1. K2TeI4 (I4/mmm): LDA volume per atom 39.4 A^3/atom
2. Gd2YMg3RhIr2 (Amm2): r²SCAN ρλ product along the least favorable axis 35.6 ×10⁻¹⁶ Ω m²
3. Y3Al3Ge2 (Cmcm): r²SCAN σ_abs/V for a small spherical nanoparticle in water at λ = 400–700 nm 14 μm²/μm³, σ_abs/V for a small spherical nanoparticle in water at λ = 700–1350 nm 5.3 μm²/μm³
4. La2MgAg (P4/mmm): r²SCAN real relative permittivity (n² − k²) at 633 nm -6.7, imaginary part of the dielectric function at 633 nm 15
5. C6H5F (P43212): r²SCAN with spin–orbit coupling valence-band spin-splitting energy 0.00 meV, conduction-band spin splitting 0.00 meV
6. PdSiTe2 (I-42d): HSE06+D3 calculated energy band gap 0.42 eV
7. Mn2PdB (Cmcm): r²SCAN bulk modulus 132 GPa
8. B13C2 (R-3m), for T = 600 K: r²SCAN median mean free path of heat carriers 61 nm, median v_g of heat-carrying phonons 7.8 km/s, median heat-carrier lifetime 7.0 ps
9. Fm-3m CdO(100) on Cmcm InI(111), fit 2: r²SCAN+rVV10 with HSE06 band edges valence band offset ΔE_v (positive if lower in the substrate) -1.50 eV, conduction band offset ΔE_c (positive if lower in the substrate) -2.04 eV
10. PtSe2O5 (C2/c): r²SCAN+rVV10 phonon cut-off frequency ν_max 829 1/cm, phonon band center 366 1/cm, Debye temperature from the mean phonon frequency 702 K, maximum phonon gap 82 1/cm, zero-point energy (ZPE) 68.1 meV/atom, heat capacity per unit mass at constant volume and 298 K 0.346 J g⁻¹ K⁻¹
11. FeRu4Zn2Ge (P4/mmm): r²SCAN density of electronic states at ε_F 0.90 per eV per atom
12. Zn3S2Se (P-4m2): HSE06 volume per atom 20.7 A^3/atom
13. VRhAu (Cmcm): r²SCAN nearest-neighbour V–V distance 2.42 Å, minimum vanadium–rhodium bond distance d_min 2.56 Å, minimum vanadium–gold bond distance d_min 2.64 Å
14. Rb2La2PaS6 (C2/m): HSE06 calculated energy band gap 2.04 eV
15. Ca3Sn2PbTe6 (C2/m), +1% biaxial strain in the (001) plane: TASK calculated energy band gap 1.03 eV
16. YPt2Al (Pnma): r²SCAN unscreened Drude ħω_p 3.54 eV, minimum unscreened plasma energy over polarizations 2.96 eV, lowest plasmon energy ħω_pl 14.13 eV, α_s (opaque sample) 44 %, daylight transmittance of a 10 nm film 23 %, hyperbolic spectral bandwidth Δ(ħω) 0.00 eV
17. Sc2NiSb (Amm2): GGA-PBEsol volume per atom 19.5 A^3/atom
18. YRh2PtB (P4/mmm): r²SCAN wavenumber shift per unit pressure of the highest-lying mode 5.9 cm-1/GPa, −∂ln ν/∂ln V for the topmost phonon mode 2.05, smallest Gruneisen parameter of phonon modes at 50 cm-1 and above 1.7, bulk modulus B 197 GPa
19. V2Ni21B6 (Fm-3m): r²SCAN mean net atomic charge of V from Bader analysis 1.23 e, mean net atomic charge of Ni from Bader analysis -0.04 e, mean net atomic charge of B from Bader analysis -0.27 e
20. Ag3AuSe2 (I4132): r²SCAN shear modulus of elasticity 13.2 GPa, Young's modulus E 36.8 GPa, Poisson coefficient 0.39, density ρ 8.92 g cm⁻³, bulk modulus of elasticity 56.9 GPa, Ranganathan–Ostoja-Starzewski anisotropy index 0.27 [expt.: density 9.05 g/cm³ (fischesserite, calculated from X-ray cell)]
21. K2Be3Se4 (P2/c): r²SCAN electron effective mass along c 0.38 m0, electron effective mass along [010] 0.39 m0, effective electron mass along a* 0.73 m0
22. AgCdF6 (P-1): r²SCAN with spin–orbit coupling magnetocrystalline anisotropy coefficient 0.31 MJ/m³, magnetic anisotropy energy (MAE) 0.22 meV per magnetic atom
23. Sr6ZrSe8 (Fm-3m), lattice parameters set to Ca6ZrSe8 values: r²SCAN calculated lowest direct bandgap 2.011 eV
24. rhombohedral LaAlO3(10-14) with a C-type Pr2O3(110) overlayer: r²SCAN+rVV10 work of separation W_sep 2.09 J m⁻², shortest film–substrate distance 1.88 Å, interface dipole -1.86 eV
25. BaNb2O4 (Pbcm), C-on-O substitution (CO), Wyckoff 4d, x = 0.48, y = 0.65, z = 0.25, most favourable chemical potentials for this defect: r²SCAN with HSE06 band edges (remark: further charges may be stable) formation energy (E_F = E_g/2) 2.43 eV
26. Ruddlesden-Popper Ba3Zr2S7 (P42/mnm): SCAN heat of formation -2.20 eV per atom
27. CoF2 (P-31m): HSE06 volume per atom 11.6 A^3/atom [expt.: CoF2 (P42/mnm): volume 11.68 Å³/atom (diffraction)]
28. rock-salt HfN (Fm-3m), ε_[111] = -1.2%, uniaxial: OFR2 volume per atom 11.3 A^3/atom [expt.: unstrained HfN (Fm-3m): volume 11.53 Å³/atom (diffraction)]
29. hocartite (Ag2FeSnS4): r²SCAN and PBEsol+U high-frequency dielectric constant 8.89, lattice contribution to the permittivity ε_latt 2.07, index of refraction 2.98, linear birefringence 0.001, normal-incidence reflectivity from ε_∞ 0.248, electronic polarizability α_e 31.6 Å³ per formula unit
30. HfTiRuIr (F-43m): r²SCAN shear modulus of elasticity 37.8 GPa, Young's modulus E 107 GPa, Poisson coefficient 0.42, density ρ 13.5 g cm⁻³, bulk modulus of elasticity 215 GPa, Ranganathan–Ostoja-Starzewski anisotropy index 6.0
31. SrH2S2, atomically thin sheet: rVV10 heat of formation -0.98 eV per atom
32. double perovskite Cs2NaInF6: SevenNet-l3i5 (machine-learned potential) softest optical mode frequency at q = 0 (negative if unstable) 66.88 1/cm